Compound; Symmetry; Case; Functional; Calculated electronic band gap [eV]; expt.
Ag5 Cu4; #42; (100) face, 7.8 Å slab; r²SCAN+SOC; 0.00; -
Hg3 Se4 Te2 Zn3; #156; biaxially strained by +3% in the (0001) plane, cell otherwise fixed; SOGGA; 0.00; -
Hg2 S3 Zn1; #156; -; HSE06; 0.97; -
Au4 Cu1 Y1; #160; -; GGA-PBEsol; 0.00; -
Br5 H2 Sc1; #1; -; r²SCAN+D3(BJ); 3.12; -
Sc3PdPt2In3; P-62m; -; r²SCAN; 0.00; -
S3 Sr1 Te1; #19; -; r²SCAN+rVV10; 1.58; -
Ba2CeBiO6; P-1; -; r²SCAN; 0.65; -
tetragonal lanthanum vanadate; -; -; GW (G0W0 from r²SCAN); 5.21; LaVO4 (P21/c): optical gap = 3.4 eV (roughly, from a Tauc plot that assumes an indirect gap, at room temperature, by diffuse reflectance, on a polycrystal)
As1 C3 Hf4; #194; -; r²SCAN; 0.00; -
CaPbCu2F8; I-4; -; HSE06; 4.12; -
La4 Pt3 Te1; #194; -; HSE06; 0.00; -
Hg5 Mg2 Se2 Te5; #160; -; LDA; 0.00; -
tetragonal scheelite bismuth vanadate; -; -; GGA-PBEsol; 2.09; -
Cd1 S1 Te2 Zn2; #119; (100) face, 8.4 Å slab; HSE06; 2.04; -
Pt1 Se4 Sn5; #139; -; HSE06; 0.00; -
SbIO5; C2/c; -; HSE06; 3.49; -
Cu1 Ga5 Se8; #111; -; HSE06; 1.47; -
Cs1 Ge1 O5 Pa1; #15; -; HSE06; 5.02; -
Cl3 Sn1; #12; -; HSEsol; 3.74; -
Ge1 N4 Sn1 Zn2; #82; uniaxial strain ε = -0.5% along [001]; LDA; 0.84; -
HfTi4C2N3; I4mm; (110) surface, 8.6 Å film; HSE06; 0.00; -
Ni1 Y2 Zn3; #25; -; r²SCAN; 0.00; -
Cu1 F6 Rb1 Sr1; #74; -; HSE06; 3.50; -